At the DFT (PBEsol) level, 3R-calcium disilicide (R-3m) (uniaxial [11-20] strain of +2.4%, laterally clamped) shows an electrons' mean free path at 300 K of 13.37 nm.
According to r2SCAN meta-GGA, SrIn4 (R-3m) has a volume of 33.1 Å³ per atom.
According to r²SCAN+rVV10, Pd3H4 (R-3m) has a highest plasma frequency of any direction of 6.65 eV and a difference between the highest and the lowest plasma frequency of 0.02 eV.
At the a learned potential, quasi-harmonic to first order, on a structure that the potential relaxed and DFT didn't level, LaCrTeO6 (P-31c) shows a mean linear thermal expansion at 300 K by a learned potential of 3.9 10⁻⁶/K, a mean linear thermal expansion from 300 to 1000 K by a learned potential of 5.1 10⁻⁶/K, a mean Grüneisen parameter at 300 K by a learned potential of 0.76, a thermal pressure coefficient at 300 K by a learned potential of 1.72 MPa/K, a thermal expansion along a at 300 K by a learned potential of 5.1 10⁻⁶/K and a thermal expansion along b at 300 K by a learned potential of 5.1 10⁻⁶/K.
According to DFT (PBE), rock-salt cadmium telluride has a formation energy of -0.28 eV per atom. Experiment gives CdTe (ZnS type, F-43m) a formation enthalpy of -24.33 kcal/mol (298 K).
According to r2SCAN meta-GGA, CdPd2F6 (P21/c) has a volume of 14.4 Å³ per atom.
At the r²SCAN+rVV10 level, Cs2RhTlH6 (Fm-3m) shows a formation energy of -0.27 eV per atom.
At the r2SCAN meta-GGA level, LiBaAgS2 (P42/mmc) shows a density of 4.85 g/cm³, an energy above competing phases of 38 meV/atom and a cohesive energy of 3.92 eV/atom.
According to DFT (PBE), BaFeO2F (P4/mmm) has a largest atomic moment of 3.05 μB, a magnetisation of 0.00 T, a size of the spin polarisation at Fermi level of 0.0 % and a lead of parallel spins over the best other order of -53 meV per magnetic atom. Measurements on BaFeO2F (6H hexagonal perovskite, P63/mmc) find an ordered moment of 3.32 μB (for Fe, 300 K, neutron powder diffraction).
At the DFT (PBEsol) level, rock-salt zinc oxide shows a shear modulus (Hill average) of 69.21 GPa, a Young's modulus (Hill average) of 184.8 GPa, an elastic constant C11 of 257.4 GPa, an elastic constant C12 of 151.9 GPa and an elastic constant C44 of 83.03 GPa. As measured, ZnO (P63mc) has a Young's modulus of 120 GPa (303 K). As measured, ZnO (zincite, P63mc) has a shear modulus of 44.2 GPa (polycrystal, 298 K, 99% dense, ultrasonic interferometry).
According to VASP (PBEsol), GaSb:Zn ([Zn] = 10^20.21 cm⁻³, growth temperature 700 °C, anion share 0.3) has a log10 of the holes per cm³ of 20.21, an acceptor level of 0.0105 eV, a log10 of the compensating charge per cm³ of 16.06 and a supersaturation of -0.308 eV.
At the DFT (PBEsol) level, tetrarooseveltite (bismuth arsenate) shows a volume of 12.6 Å³ per atom. In experiments on it, the volume is 12.58 Å³/atom (diffraction).
At the PBEsol+DMFT at 600 K with a fixed double counting, paramagnetic level, NbMnGa (P-62m) (double counting: fixed, kelvin: 600) shows a paramagnet's gap by DMFT of 0.0 eV, a paramagnet's largest lasting local moment along one axis by DMFT of 2.5 μB and a largest instantaneous local moment along one axis by DMFT of 3.01 μB.
According to r2SCAN meta-GGA, ordered Mg2.5Hg1.5Ga (P4/mmm) has a density of 7.23 g/cm³, an energy above competing phases of 25 meV/atom, a cohesive energy of 1.74 eV/atom and a states at Fermi level of 0.33 per eV per atom.
At the a calculation of effective masses (r²SCAN on HSE06's structure, without spin-orbit coupling) level, CuInGe2P4 (I-4) shows a distance from the holes' edge to the other spin's of 0.00 eV and a mean mass of the heavier carrier in r2SCAN of 0.38 mₑ.
At the r2SCAN meta-GGA level, LiLaF4 (Amm2) shows a net magnetic moment of 0.00 μB per atom.
At the DFT (PBEsol) level, Ti2Mo (P-3m1) shows a resistivity at 300 K of 40.1 μΩ cm.
According to HSE06@PBE, beta-lithium nitride (uniaxial [1-100] strain of +3%, laterally clamped) has a calculated band gap of 2.27 eV. Experiment gives unstrained Li3N (P6/mmm) a band gap of 2.2 eV (300 K).
According to rev-vdW-DF2, AlI4 (P21) has a net magnetic moment of 0.00 μB per atom.
According to r²SCAN+U, PbFeO3 (P4mm) has a density of 7.95 g/cm³ and a states at Fermi level of 0.35 per eV per atom.
According to PET-OMat, harmonic, on a structure that the potential relaxed and DFT didn't, K3U4O12 (P4mm) has a lowest optical phonon at Γ (negative if imaginary) by a learned potential of 39 cm⁻¹, a highest phonon at Γ without the LO shift by a learned potential of 582 cm⁻¹, a lowest phonon among the waves that double the cell (negative if imaginary) by a learned potential of -28 cm⁻¹, a most imaginary phonon (negative, or 0 if there is none) by a learned potential of -28 cm⁻¹ and a top of the phonon spectrum by a learned potential of 785 cm⁻¹.
At the r2SCAN meta-GGA level, In2PAs (R-3m) shows a bulk modulus of 78 GPa.
According to r²SCAN+rVV10, NbWO2Cl4 (P-1) has a density of 4.80 g/cm³, an energy above competing phases of -13 meV/atom, a cohesive energy of 5.10 eV/atom and a states at Fermi level of 0.17 per eV per atom.
According to HSE06@PBE, ordered Mg0.5Zn0.5O (P3m1) (uniaxial [0001] strain of +4.5%, laterally clamped) has a calculated smallest direct gap of 3.369 eV. When Mg0.5Zn0.5O (alloy, P63mc) is measured, the band gap is 4.5 eV (film).